First-principles data

LDA predicts that CaCd2P2 (P-3m1) (-1.2% biaxial strain in the (0001) plane) has a volume of 20.6 Å^3/atom. In experiments on unstrained CaCd2P2 (P-3m1), the volume is 22.28 Å³/atom (diffraction).

SCAN predicts that CsCl-type MgPd has a volume of 15.4 Å^3/atom. Measurements on MgPd (Pm-3m) find a volume of 15.78 Å³/atom (diffraction).

PBE gives Ni<sub>2</sub>PSiTa<sub>2</sub> (#11) a volume of 13.3 Å^3/atom.

r2SCAN predicts that CdN<sub>3</sub>O<sub>6</sub>Tl (#146) has a volume of 13.9 Å^3/atom. In experiments on it, the volume is 14.07 Å³/atom (diffraction).

r²SCAN+rVV10 predicts that ErIS (#166) has a volume of 30.3 Å^3/atom.

RPBE predicts that GaP (at p = 0.5 GPa) has a volume of 21.7 Å^3/atom. In the lab, GaP (F-43m) at ambient pressure shows a volume of 20.24 Å³/atom (diffraction).

PBE predicts that PbSc<sub>3</sub>Se<sub>4</sub> (#221) has a volume of 23.0 Å^3/atom.

r2SCAN predicts that RaSr2TeO6 (R3) has a volume of 15.8 Å^3/atom.

r2SCAN gives O<sub>3</sub>W (#221) a volume of 13.7 Å^3/atom. Experimentally, O3W (P21/c) has a volume of 13.22 Å³/atom (diffraction).

PBE predicts that CaF2-type Ga<sub>2</sub>Pt (at p = 4 GPa) has a volume of 17.5 Å^3/atom. As measured, Ga2Pt (Fm-3m) at ambient pressure has a volume of 17.21 Å³/atom (diffraction).

PBEsol gives MgSiSe3 (R-3) a volume of 21.0 Å^3/atom.

r2SCAN gives fcc Rb a volume of 95.4 Å^3/atom. When Rb (Im-3m) is measured, the volume is 88.14 Å³/atom (77 K, diffraction).

r2SCAN predicts that GeH<sub>2</sub>O<sub>4</sub>Sr (#122) has a volume of 11.3 Å^3/atom.

r2SCAN gives PPtZr (#187) a volume of 17.0 Å^3/atom.

PBEsol predicts that Cs4UO5 (I4) has a volume of 23.6 Å^3/atom.

PBE gives BaCa<sub>2</sub>FeITe<sub>4</sub> (#140) a volume of 32.5 Å^3/atom.

r2SCAN predicts that Ge<sub>2</sub>Ni<sub>5</sub>SiSr (#63) has a volume of 14.6 Å^3/atom.

PBEsol predicts that wurtzite AlP has a volume of 20.4 Å^3/atom.

r2SCAN predicts that Ga<sub>2</sub>Np (#12) has a volume of 21.8 Å^3/atom.

r2SCAN predicts that La<sub>2</sub>Mn<sub>3</sub>RuSi<sub>4</sub> (#12) has a volume of 18.2 Å^3/atom.

HSE06 gives As<sub>3</sub>BGa<sub>2</sub>O<sub>12</sub> (#5) a volume of 14.7 Å^3/atom.

PBEsol gives CTc<sub>3</sub>Th (#221) a volume of 14.9 Å^3/atom.

r2SCAN predicts that Mn<sub>3</sub>PZr<sub>2</sub> (#194) has a volume of 15.4 Å^3/atom.

PBEsol gives alpha-ClCs (#221) a volume of 33.5 Å^3/atom. Measurements on it find a volume of 34.84 Å³/atom (diffraction).